{"formula": "tetragonal Ba₂Mg", "sg": "I4/mmm", "xc": "r²SCAN with the coupling to phonons", "Sommerfeld constant from r2SCAN with any spin-orbit coupling correction included [mJ/(mol K²)]": 10.98}
{"formula": "Ba2SrWO6", "sg": "R-3", "case": "K on Ba's site", "xc": "DD-RSH-CAM", "remark": "further charges may be stable", "(-1/+1) transition level above the valence band [eV]": 2.05, "(-1/+1) transition level below the conduction band [eV]": 3.69}
{"formula": "Zr2Ni3", "sg": "Fdd2", "xc": "r²SCAN", "reflectivity (450 nm) [%]": 55, "reflectivity (550 nm) [%]": 59, "reflectivity (633 nm) [%]": 59, "reflectivity (650 nm) [%]": 59}
{"formula": "tetragonal Ta₂CrIr", "sg": "P4/mmm", "case": "ε_biax = -2.4% in the (001) plane", "xc": "HSE", "remark": "without LO-TO splitting", "highest-frequency Γ mode without LO–TO splitting [cm^-1]": 299}
{"formula": "Ta₀.₅Cr₀.₅Si₂", "sg": "P6₂22", "case": "random substitutional alloy", "xc": "r²SCAN", "mean magnitude of ms(Cr) inside atomic spheres [μB]": 0.44}
{"formula": "tetragonal Au₂Cu", "sg": "P4/nmm", "xc": "WC", "min. optical phonon freq. at Γ (imag. as negative) [cm^-1]": 52.29}
{"formula": "monoclinic Tl₂Mn₂TiS₆", "sg": "C2/m", "xc": "r²SCAN", "distance between the nearest manganese and sulfur atoms [Å]": 2.44, "distance between the nearest titanium and sulfur atoms [Å]": 2.44, "distance between the nearest thallium and sulfur atoms [Å]": 3.14}
{"formula": "1T-TiSe₂", "sg": "P3̄m1", "case": "uniaxial strain ε = +1.2% along [11̄00]", "xc": "rVV10", "average volume per atom [Å3/atom]": 23, "observed": "unstrained TiSe2 (P-3m1): volume 21.80 Å³/atom (diffraction)"}
{"formula": "rhombohedral CaLa₂SnO₆", "sg": "R3̄", "xc": "r²SCAN+U, scaled to measurement", "Eem(Mn²⁺) from r²SCAN+U [eV]": 1.95}
{"formula": "tetragonal Y₆ZnGeN₈", "sg": "P4̄2m", "xc": "GGA-PBEsol", "bulk elastic modulus [GPa]": 120}
{"formula": "Pt2CuSn", "sg": "Pmmn", "xc": "r²SCAN", "interband contribution to ε2 at 3 eV": 10, "interband contribution to ε2 at 5 eV": 7.3}
{"formula": "Ni2ZnGa2", "sg": "P-3m1", "xc": "r²SCAN", "magnitude of e²qQ/h at the Ga site [MHz]": 35.1, "highest nuclear quadrupole resonance frequency of gallium [MHz]": 17.6}
{"formula": "triclinic C₁₄H₁₇ClN₂O₃", "sg": "P1̄", "xc": "r²SCAN+rVV10", "E_form [eV/atom]": -0.2}
{"formula": "Rh2Ga2Ge", "sg": "P-3m1", "xc": "r²SCAN", "min. optical phonon freq. at Γ (imag. as negative) [cm^-1]": 121.3}
{"formula": "rhombohedral Ba₂MgC₆O₆N₆", "sg": "R3̄", "case": "vacancy on the O sublattice (V(O)), Δμ from equilibrium with the host's decomposition products", "xc": "r²SCAN with HSE06 band edges", "remark": "further charges may be stable", "charge-state +2 formation energy (EF at the VB maximum) [eV]": -0.65, "charge-state +1 formation energy (EF at the VB maximum) [eV]": 0.06, "charge-state 0 formation energy (EF at the VB maximum) [eV]": 2.35, "charge-state -1 formation energy (EF at the VB maximum) [eV]": 7.51, "charge-state -2 formation energy (EF at the VB maximum) [eV]": 13.47}
{"formula": "Ta4Cr", "sg": "I4/m", "xc": "r²SCAN", "wavelength at the reflectance minimum [nm]": 550, "reflectance at the dip [%]": 51}